Q: What does HSE06 give for orthorhombic BiCu3S3 (No. 19)?
A: The high-frequency relative permittivity is 8.46, the index of refraction is 2.91, the optical birefringence is 0.200, the sub-bandgap reflectance is 0.238 and the electronic dipole polarizability is 22.9 Å³ per formula unit.

Q: What does r2SCAN with spin–orbit coupling give for holes in NASICON sodium titanium phosphate?
A: The S (600 K, doping 1e+18 cm⁻³) is 676 uV/K, the S (600 K, doping 1e+19 cm⁻³) is 478 uV/K, the S (600 K, doping 1e+20 cm⁻³) is 281 uV/K and the S (600 K, doping 1e+21 cm⁻³) is 99 uV/K.

Q: What does HSE06 give for the (0 1 0) surface of monoclinic Y6GeTe3Se2 (No. 12) (film thickness 6.2 Å)?
A: The computed band gap Eg is 0.0 eV.

Q: What does r2SCAN give for a neutral vacancy on the Zr sublattice (site 1 of 2) in orthorhombic Zr3N2 (No. 71) (supercell of 35 atoms)?
A: The average outward breathing displacement of the defect's nearest neighbours is 0.073 Å and the largest displacement of a host atom is 0.075 Å.

Task: estimate the HSE06 result for tetragonal Rb5AgO2S (No. 123).
Answer: computed band gap Eg 2.6 eV

Task: estimate the r2SCAN result for Mn2O3 (R-3).
Answer: average volume per atom 10 Å^3/atom
In experiments on Mn2O3 (R-3), the volume is 9.87 Å³/atom (diffraction).

Q: What does r2SCAN give for Pd9Si2 (Pnma) (remark: metallic, and in good metals electrons carry most of the heat)?
A: The K/G is 4.45, the longitudinal speed of sound is 4.70 km/s, the S-wave velocity VS is 1.95 km/s, the mean sound velocity vm is 2.21 km/s, the ΘD is 269 K and the theoretical minimum κL is 0.80 W/(m K).

Task: estimate the LDA result for substitutional Cu on the Mn site in rhombohedral MnGa4 (No. 166) (substitution level 1/6).
Answer: density of electronic states g(E) within roughly 0.4 eV on either side of the Fermi level 0.486 states/eV per atom, spin polarization near EF 9.67 %, total spin magnetic moment of the cell 2.217 Bohr magnetons and maximum site-projected spin moment 0.929 Bohr magnetons

Q: What does r2SCAN give for ThCr2Si2-type BaCu2S2?
A: The root mean square atomic displacement (Ba, ∥ c, 298 K) is 0.124 Å, the rms displacement of Ba perpendicular to c at 298 K is 0.100 Å, the root mean square atomic displacement (Cu, ∥ c, 298 K) is 0.133 Å, the rms displacement of Cu perpendicular to c at 298 K is 0.135 Å, the root mean square atomic displacement (S, ∥ c, 298 K) is 0.096 Å and the rms displacement of S perpendicular to c at 298 K is 0.096 Å.

Task: estimate the HSE06+D3 result for monoclinic molybdenum(IV) oxybromide (No. 15).
Answer: computed band gap Eg 1.6 eV

Task: estimate the r2SCAN result for orthorhombic Mg2RuH4 (No. 63).
Answer: modulus of rigidity 45.7 GPa, Young modulus 113 GPa, Poisson's ratio 0.23, density 3.66 g/cm3, inverse volume compressibility 69.8 GPa and universal anisotropy 0.58

Task: estimate the r2SCAN result for the (1 1 0) surface of cubic GdCu4In (No. 216) (half a plane of Cu termination above GdCu2In).
Answer: local magnetic moment of the topmost Gd atoms 7.08 Bohr magnetons

Q: What does r2SCAN+rVV10 with HSE06 band edges give for GdGaO3(001) (Pnma) with a CaHBr(001) (P4/nmm) overlayer (remark: 4f levels left out)?
A: The valence-band offset (CaHBr minus GdGaO3) is -0.40 eV and the conduction-band offset (CaHBr minus GdGaO3) is -1.07 eV.

Q: What does r2SCAN give for monoclinic Ag2MgF8 (No. 14) (temp. 300 K)?
A: The grain-interior phonon thermal conductivity parallel to a at 100 nm grain size is 2.2 W/(m K), the intragrain lattice thermal conductivity along b for a grain size of 100 nm is 0.97 W/(m K) and the lattice thermal conductivity along the c axis within a single 100 nm grain is 1.8 W/(m K).

Q: What does r2SCAN+rVV10 give for triclinic C30H22N8O2 (No. 2)?
A: The convex hull distance ΔE_hull is 228 meV atom⁻¹, the cohesive energy Ec is 5.30 eV per atom and the density is 1.49 g/cm3.

Q: What does r2SCAN+rVV10 with HSE06 band edges give for GeO2(10-11) (P3121) with a RuSi(100) (P213) overlayer?
A: The valence-band offset (RuSi minus GeO2) is 3.93 eV and the conduction-band offset (RuSi minus GeO2) is -0.81 eV.

Task: estimate the r2SCAN+U+rVV10 result for rhombohedral AuVCl6 (No. 148).
Answer: largest atomic magnetic moment 1.71 Bohr magnetons, μ0M 0.00 T and min(E_non-FM) − EFM -9 meV per magnetic atom

Task: estimate the r2SCAN result for CdZnO2 (P3m1).
Answer: computed minimum direct band gap 0.43 eV

Q: What does HSE06 give for orthorhombic BaCu3InS4 (No. 40)?
A: The computed band gap Eg is 2.0 eV.
Measurements on it find a band gap of 2.02 eV (UV-vis diffuse reflectance).

Task: estimate the r2SCAN+rVV10 result for NbTe2 (P63/mmc).
Answer: enthalpy of formation -0.5 eV per atom

Task: estimate the r2SCAN+rVV10 result for 6R-tantalum diselenide.
Answer: B0 46 GPa
Experiment gives TaSe2 (phase not stated) a bulk modulus of 44 GPa.

Q: What does r2SCAN give for trigonal SrMg2CrH8 (No. 164)?
A: The 3d orbital population per Cr atom (occupied states) is 5.5, the occupied Cr 3d band center relative to the Fermi level is -2.67 eV, the 1s orbital population per H atom (occupied states) is 1.5 and the occupied H 1s band center relative to the Fermi level is -4.46 eV.

Q: What does r2SCAN give for rhombohedral YScAu4Al2 (No. 166)?
A: The real part of the relative permittivity at 633 nm is -8.1 and the ε″(633 nm) is 15.

Task: estimate the PBEsol result for Rb2PbBr2I2 (I4/mmm).
Answer: enthalpy of formation -1.4 eV per atom

Q: What does r2SCAN+U give for orthorhombic Cr5O12 (No. 60)?
A: The net magnetization is 0.0 Bohr magnetons per atom.

Q: What does r2SCAN give for Co5Pt4 (I4/mmm)?
A: The D(EF) with spin-orbit interaction is 0.80 per eV per atom and the cohesive energy per atom with spin-orbit coupling (SOC) is 4.96 eV per atom.

Task: estimate the r2SCAN result for tetragonal SrPb3F8 (No. 139).
Answer: convex hull distance ΔE_hull 0.0 meV atom⁻¹, cohesive energy Ec 4.42 eV per atom, density 7.00 g/cm3 and ΔEf with SOC -2.882 eV per atom

Q: What does r2SCAN give for monoclinic caesium trifluoromethoxide (No. 14)?
A: The modulus of rigidity is 4.5 GPa, the Young modulus is 12.4 GPa, the Poisson's ratio is 0.37, the density is 3.32 g/cm3, the inverse volume compressibility is 15.2 GPa and the universal anisotropy is 1.5.

Q: What does r2SCAN shifted to the HSE06 gap with spin–orbit coupling give for monoclinic Ba3Bi2(PO4)4 (No. 15)?
A: The RI (long-wavelength limit) is 1.81, the high-frequency relative permittivity is 3.28, the n(589 nm) is 1.84, the long-wavelength birefringence is 0.054, the birefringence at 589 nm is 0.062 and the νd is 38.

Q: What does r2SCAN give for tetragonal LaScMgGe2 (No. 119)?
A: The avg. Bader vol. (La) is 24.9 Å^3, the avg. Bader vol. (Sc) is 13.2 Å^3, the avg. Bader vol. (Mg) is 7.0 Å^3 and the avg. Bader vol. (Ge) is 34.6 Å^3.

Task: estimate the r2SCAN result for cubic Pr6Pd13Cd4 (No. 229).
Answer: reflection dip wavelength λ_dip 410 nm and reflectivity at the dip wavelength 45 %

Q: What does HSE06 give for trigonal BaMgCdBi2 (No. 156)?
A: The computed band gap Eg is 0.2 eV.